Computed values

crystal; symmetry; case; experiment; functional; remark; result
CaGaLiN2; No. 14; hole carriers; -; HSE06 + spin-orbit coupling; -; "thermopower at 600 K for a doping level of 1e+18 cm⁻³ 703 μV/K; thermopower at 600 K for a doping level of 1e+19 cm⁻³ 505 μV/K; thermopower at 600 K for a doping level of 1e+20 cm⁻³ 310 μV/K; thermopower at 600 K for a doping level of 1e+21 cm⁻³ 134 μV/K"
HfO5Y2; No. 62; -; -; r²SCAN; -; "b-axis hole effective mass 2.7 mₑ; hole effective mass along [001] 2.7 mₑ; hole effective mass along a 16 mₑ"
cubic barium zirconate; -; neutral O-site vacancy (V_O), oxygen chemical potential at its upper limit; -; r²SCAN; -; "unrelaxed defect formation energy 7.04 eV; change in net magnetisation 0.0 μ_B"
CuTiZn6; No. 38; -; -; r²SCAN; -; "average Bader volume per Ti atom 11.1 Å^3; average Bader volume per Cu atom 14.1 Å^3; average Bader volume per Zn atom 14.6 Å^3"
Hf3Ge; P42/n; -; -; r²SCAN; -; density of states at the Fermi energy including spin-orbit interaction 0.77 per eV per atom
Si(100)/Nb2AlC interface; -; -; -; r²SCAN; -; specific interfacial energy 0.62 J/m2
MgIrSn2; Cmcm; -1.5% uniaxial strain along [001]; -; PET-OMat-S (machine-learned potential); -; atomic volume 20.8 Å³/atom
cesium silver antimony chloride double perovskite; No. 225; -; a = 10.701 Å (powder X-ray diffraction); revPBE+D3; -; a 10.762 Å
LaMo5; No. 123; -; -; HSE06; -; atomic volume 17.9 Å³/atom
InNTi3; No. 221; uniaxial strain ∥ [001]: +3%; -; LDA; -; lowest Γ-point phonon frequency excluding acoustic modes (imaginary reported as negative) 166.9 cm^-1
Al2Mg3O8Si; No. 8; -; -; MACE-MPA-0+D3(BJ) (machine-learned potential); -; atomic volume 10.1 Å³/atom
CaCoF6; No. 148; -; -; r2SCAN+U; -; Co atomic magnetic moment μ(Co) 0.89 μ_B
YThN2; P4/mmm; -; -; r²SCAN; -; minimum over directions of the r2SCAN phonon-limited resistivity ρ at 300 K 12.91 μΩ·cm
AlAs(001)/VB2 interface; -; -; -; r²SCAN; -; specific interfacial energy 2.02 J/m2
K2S8SnU3; No. 160; -; -; r2SCAN+rVV10; -; ab-plane effective electron mass 2.2 mₑ
bismuth oxytelluride (Bi2O2Te); No. 139; (001) surface; -; r²SCAN; -; surface formation energy 0.44 J/m2
Li2MoO4; R-3; -; volume = 13.49 Å³/atom (150 K, diffraction); r2SCAN+D3; -; atomic volume 13.2 Å³/atom
S4Sn3; No. 166; -; -; r2SCAN+rVV10; -; "Sn 5s orbital occupancy per atom 1.6; centre of gravity of the occupied Sn 5s states with respect to the Fermi energy -6.40 eV; Sn 5p orbital occupancy per atom 1.8; S 3p orbital occupancy per atom 4.5; centre of gravity of the occupied S 3p states with respect to the Fermi energy -3.78 eV"
tantalum triselenide (TaSe3); No. 11; -; -; r2SCAN+rVV10; without LO-TO splitting; highest phonon wavenumber at q = 0 (without LO–TO splitting) 263 cm^-1
BaCuMgTe3; No. 63; -; -; r2SCAN+rVV10; -; atomic volume 28.9 Å³/atom
FI2Li6N; No. 59; -; -; r2SCAN shifted to the HSE06 gap; -; "refractive index n (λ → ∞) 1.97; electronic part of the relative permittivity (εel) 3.88; refractive index at a wavelength of 589 nm 2.06; birefringence in the long-wavelength limit 0.038; Δn(589 nm) 0.053; Abbe number (νd) 14"
strontium nickelate (SrNiO3); No. 221; -; -; r²SCAN; -; "shear modulus 71 GPa; Young's modulus E 186 GPa"
BaPtZnSn2; P4/nmm; (100) surface, ending in BaPtZnSn2 over BaPtZnSn2; -; r²SCAN; -; "Δz of surface Ba (positive away from the slab center) 0.02 Å; Δz of surface Pt (positive away from the slab center) -0.18 Å; Δz of surface Zn (positive away from the slab center) -0.03 Å; Δz of surface Sn (positive away from the slab center) 0.07 Å"
Gd3BiO4Br4; Amm2; -; -; r2SCAN+rVV10; -; "b-axis hole effective mass 1.6 mₑ; hole effective mass along a 2.9 mₑ; hole effective mass along [001] 14 mₑ"